Reported measurements

[experimental] CsAgF3 (I4/mcm, 20 atoms per cell, diffraction): unit-cell volume = 358.8 Å³
[experimental] Cl (Cmce, 8 atoms per cell, 55 K, diffraction): unit-cell volume = 223.1 Å³